Computed values

At the r2SCAN+rVV10 level, alpha-germanium selenide (uniaxial [010] strain of -1%) shows a volume of 24 Å³/atom. Experiment gives unstrained GeSe (Pnma) a volume of 22.91 Å³/atom (diffraction).

At the hybrid DFT (HSE06) level, tetragonal Rb₂Mg₂AsBi (P4mm, No. 99) shows a volume of 32 Å³/atom.

According to rev-vdW-DF2, rhombohedral Y₃C (R-3m, No. 166) has a volume of 25 Å³/atom.

According to revPBE, Cu3Au-type PtCu₃ has a volume of 13 Å³/atom.

According to DFT (r2SCAN), monoclinic Nb₃Rh₈Pd₅ (C2/m, No. 12) has a volume of 15 Å³/atom.

At the DFT (r2SCAN) level, monoclinic Cu₃Cr₄Ti₂Se₁₂ (C2/c, No. 15) shows a volume of 20 Å³/atom.

At the r2SCAN+rVV10 level, triclinic In₂₃C₄₀F₃₇ (P1, No. 1) shows a volume of 15 Å³/atom.

At the hybrid DFT (HSE06) level, cubic Mg₆TiO₈ (Fm-3m, No. 225) shows a volume of 10 Å³/atom.

According to GAM, rhombohedral IrNi₂Ge₄ (R-3m, No. 166) has a volume of 16 Å³/atom.

At the DFT (r2SCAN) level, tetragonal NbRu₂Zn (P4/mmm, No. 123) shows a volume of 15 Å³/atom.

According to PET-OMat-S+D3(BJ) (machine-learned potential), C2N2 (Pbca) (at 0.5 GPa) has a volume of 17 Å³/atom.

According to r2SCAN+U, orthorhombic PbBiFeTiO₆ (Imm2, No. 44) has a volume of 13 Å³/atom.

According to hybrid DFT (HSE06), tetragonal MgZrCuRh (P-42m, No. 111) has a volume of 16 Å³/atom.

According to r2SCAN+rVV10, monoclinic K₃La₂ScS₆ (C2/m, No. 12) has a volume of 27 Å³/atom.

At the SCAN level, cubic TiGa₃ (Pm-3m, No. 221) shows a volume of 15 Å³/atom. Measurements on TiGa3 (I4/mmm) find a volume of 15.75 Å³/atom (diffraction).

At the SCAN+rVV10 level, tetragonal KLiMgTe₂ (I-4m2, No. 119) shows a volume of 30 Å³/atom.

At the DFT (PBEsol) level, tetragonal TaTiMoRh (P4mm, No. 99) shows a volume of 15 Å³/atom.

According to HISS, Cd4SSe3 (R3m) has a volume of 28 Å³/atom.

At the PET-OMat-S (machine-learned potential) level, tetragonal HfTiCu (I4mm, No. 107) (uniaxial [100] strain of -1.5%) shows a volume of 17 Å³/atom.

According to DFT (r2SCAN), orthorhombic In₃PAsN (Imm2, No. 44) has a volume of 23 Å³/atom.

At the PET-MAD-S 1.6 (machine-learned potential) level, α-tin shows a volume of 36 Å³/atom. Measurements on it find a volume of 34.19 Å³/atom (diffraction).

According to r2SCAN+rVV10, triclinic C₉H₄ClErN₂O₈ (P-1, No. 2) has a volume of 11 Å³/atom.

At the DFT (r2SCAN) level, Pd7Pt2In3 (Fmmm) shows a volume of 16 Å³/atom.

At the DFT (r2SCAN) level, tetragonal La₇Co₄InGe₁₂ (P4/m, No. 83) shows a volume of 21 Å³/atom.

At the DFT (r2SCAN) level, tetragonal Nb₉Ni₄Si (I4/mcm, No. 140) shows a volume of 15 Å³/atom.

At the r2SCAN+SOC level, tetragonal Mg₃PtAu₂ (P4/mmm, No. 123) shows a volume of 17 Å³/atom.

At the r2SCAN+rVV10 level, monoclinic PSe (C2/m, No. 12) shows a volume of 27 Å³/atom.

According to r2SCAN+rVV10, rhombohedral RbIrCl₆ (R-3m, No. 166) has a volume of 26 Å³/atom.

At the hybrid DFT (HSE06) level, chalcopyrite-type zinc germanium phosphide (+0.5% (110) biaxial strain) shows a volume of 20 Å³/atom. Experiment gives unstrained ZnGeP2 (I-42d) a volume of 20.05 Å³/atom (diffraction).

At the DFT (r2SCAN) level, La5SnSi2 (I4/mcm) shows a volume of 30 Å³/atom.

At the SCAN+rVV10 level, GaCuO2 (C2/m) shows a volume of 11 Å³/atom. When GaCuO2 (R-3m) is measured, the volume is 11.32 Å³/atom (diffraction).

At the r2SCAN+D3(BJ) level, orthorhombic ordered Sn₀.₅Ge₀.₅C (Cmmm, No. 65) shows a volume of 14 Å³/atom.